Computed values

Formula; Space group; System; Theory; Average volume per atom [Å³ per atom]; measured
PtRhSe2IF; P-1, triclinic; -; rev-vdW-DF2; 24.4; -
Zr2GaP; Cmcm, orthorhombic; -; PBEsol; 18.4; -
full-Heusler ScCo2Ge; -; -; r²SCAN; 13.2; -
La2Ir2In3; C2/m; -; r²SCAN; 23.5; -
Ti2IrGa3; P6_3/mmc, hexagonal; -; r²SCAN; 15.4; -
La2Zn4GaGe3; P-4m2, tetragonal; -; r²SCAN; 19.7; -
ZnNi2SbO6; R3, rhombohedral; -; r2SCAN+U; 10.4; -
CdGaBiSe; R3m; -; PBEsol; 29.9; -
HoCsSe2; R-3m, rhombohedral; -; PET-OMat-S (machine-learned potential); 32.7; -
B2Al2NP3; P3m1, trigonal; [11-20] axis strained uniaxially by -0.5%; PBEsol; 13.3; -
K2LiMnP2; Ibam; -; r²SCAN; 23.2; -
MgInBr3; Pnma; -; r²SCAN; 29.3; volume 28.69 Å³/atom (diffraction)
Sc3Ru3GeAs2; P-62m; -; r²SCAN; 16.1; -
Al6GaP4As3; R3m; -0.8% biaxial strain in the (0001) plane; r²SCAN; 21.2; -
Sr3ZnAl3Ge2; P-62m, hexagonal; -; r²SCAN; 23.7; -
CuAuAg4; C2/m, monoclinic; -; MACE-MPA-0 (machine-learned potential); 17.1; -
Ta3NbRu2; Cmmm, orthorhombic; -; r²SCAN; 16.3; -
Hf2Ti3P2; C2/m; -; r²SCAN; 16.5; -
CdGa2Se2S2; C2; -; r²SCAN; 24.4; -
InGaPSb; Pmm2; -; r²SCAN; 27.1; -
La10Sn3As3; P-62m; -; r²SCAN; 31.7; -
Ce2Ni3AuSn4; P-4m2, tetragonal; -; r²SCAN; 20.8; -
Sr2IrPt3Sb4; P-4m2, tetragonal; -; r²SCAN; 23.2; -
TeSe3O8; Ama2, orthorhombic; [010] axis strained uniaxially by -3%; PET-OMat-S+D3(BJ) (machine-learned potential); 15.0; -